Simulation summary

As measured, GeP (C2/m) has a formation enthalpy of -21 kJ/mol (298.15 K). At the r2SCAN+rVV10 level, trigonal GeP in P-3m1, trigonal shows a formation energy of 0.00 eV per atom.

According to r2SCAN+rVV10 with HSE06 band edges, P63/mmc WSe2(0001) on Pm-3m RbAu(110) has a valence offset (film less substrate) of -1.51 eV and a conduction offset (film less substrate) of -0.278 eV.

According to HSE06, monoclinic ThPbLi₂S₄ in P2/m, monoclinic has a calculated band gap of 2.15 eV.

At the r2SCAN level, orthorhombic RuCoP in Pnma, orthorhombic shows a states at the Fermi level of 0.51 per eV per atom.

When GaSb (zinc blende, F-43m) is measured, the highest zone-centre phonon is 225.6 cm⁻¹ (Raman scattering). At the r2SCAN+rVV10 level, wurtzite GaSb in P6₃mc, hexagonal (remark: without LO-TO splitting) shows a highest zone-center phonon frequency of 227 cm⁻¹.

According to r2SCAN, CaMg2Sn2 in P4/nmm has a permittivity at 633 nm (ε1) of 14 and a permittivity at 633 nm (ε2) of 19.

According to r2SCAN+U, BaMn3(P2O7)2 in P21/c (at 600 K) has a lattice thermal conductivity within one 100 nm grain (a) of 1.4 W/(m K), a lattice thermal conductivity within one 100 nm grain (b) of 1.1 W/(m K) and a lattice thermal conductivity within one 100 nm grain (c) of 1.3 W/(m K).

At the r2SCAN level, orthorhombic ordered ScIn₀.₅Al₀.₅ in Pmmm, orthorhombic shows a states at the Fermi level per eV per atom of its element (Sc 3d) of 0.75, a states at the Fermi level per eV per atom of its element (In 5s) of 0.009, a states at the Fermi level per eV per atom of its element (In 5p) of 0.17 and a states at the Fermi level per eV per atom of its element (Al 3p) of 0.20.

According to r2SCAN+D4, TiTeS in P21/m has a depth of a free layer's highest filled level below the vacuum's of 5.20 eV, a step in the vacuum level across a free layer of 0.00 eV, a calculated excess of a free layer's band gap over the crystal's of 0.00 eV, a net moment of a free layer of 0 μB per nm² and an exfoliation energy of 17.0 meV/Å².

According to vdW-DF-cx, Ni5GaSe2 in I4/mmm (-1% biaxial strain in the (001) plane) has a calculated band gap of 0.00 eV.

According to r2SCAN, tetragonal RhRuTi₂ in P4/mmm, tetragonal has a bulk modulus of 218 GPa.

At the PBEsol level, cubic PtCo₄Fe in F-43m, cubic shows a density of states within about 0.2 eV of the Fermi level of 1.315 states/eV per atom, a spin polarisation near the Fermi level of -79.27 %, a shear modulus (Hill average) of 82.93 GPa, a Young's modulus (Hill average) of 221.9 GPa, an elastic constant C11 of 325.5 GPa and an elastic constant C12 of 180.2 GPa.

According to PBE0, rhombohedral Ga₄BAs₅ in R3m, rhombohedral (uniaxially strained by +1% along [11-20]) has a volume of 21.1 Å³ per atom.

At the r2SCAN level, the 193Ir Mössbauer spectrum of LaIr6Sn4 in P-6m2 shows a mean isomer shift against Ir metal of -1.37 mm/s.

Experimentally, FeO (Fm-3m) has a formation enthalpy of -272 kJ/mol (powder, tabulated thermochemical value). At the r2SCAN+U level, orthorhombic FeO in Immm, orthorhombic shows a formation energy of -1.41 eV per atom.

At the r2SCAN level, tetragonal Mg₂CaNAs in P4/mmm, tetragonal shows a density of 3.454 g/cm³, a mean distance to the nearest neighbour of 2.345 Å, a lattice constant a of 4.234 Å, a lattice constant c of 4.762 Å and a mean distance from the As site to its 12 nearest neighbours of 3.122 Å.

At the r2SCAN level, Ni3Ga2Al2 in R-3m shows a plasma frequency of 5.79 eV, a rms Fermi velocity of 6.46 ×10⁵ m/s, a resistivity times mean free path of 10.9 ×10⁻¹⁶ Ω m², a lowest plasma frequency of 5.26 eV, a highest plasma frequency of 6.04 eV and a resistivity times mean free path along best axis of 10.4 ×10⁻¹⁶ Ω m².

At the r2SCAN level, orthorhombic IrLi₂Cl₆ in Pnnm, orthorhombic shows a volume of 21.3 Å³ per atom.

According to PBEsol, tetragonal CuSc₂O₄ in P4/ncc, tetragonal (remark: not the ground state) has a bulk modulus of 162 GPa.

According to HSE06, Mn5PdS8 in F-43m has a calculated band gap of 0.00 eV.

At the r2SCAN level, tetragonal RuFeV₄ in P4/mmm, tetragonal shows a states at the Fermi level per eV per atom of its element (V 3d) of 0.82, a states at the Fermi level per eV per atom of its element (Fe 3d) of 0.27 and a states at the Fermi level per eV per atom of its element (Ru 4d) of 0.30.

According to r2SCAN, orthorhombic Au₂Y in Imma, orthorhombic has a volume of 21.7 Å³ per atom.

According to r2SCAN+rVV10 with HSE06 band edges, Fd-3m Si(110) on R-3c PrAlO3(10-14) (remark: 4f levels left out) has a valence offset (film less substrate) of 4.04 eV and a conduction offset (film less substrate) of -0.285 eV.

At the PBEsol level, rhombohedral NbCrCN in R3m, rhombohedral shows a density of states within about 0.2 eV of the Fermi level of 0.477 states/eV per atom, a mean Fermi velocity of 3.082 10⁵ m/s, a spin polarisation near the Fermi level of 22.67 %, a shear modulus (Hill average) of 147.9 GPa, a Young's modulus (Hill average) of 376.4 GPa and an elastic constant C11 of 532.8 GPa.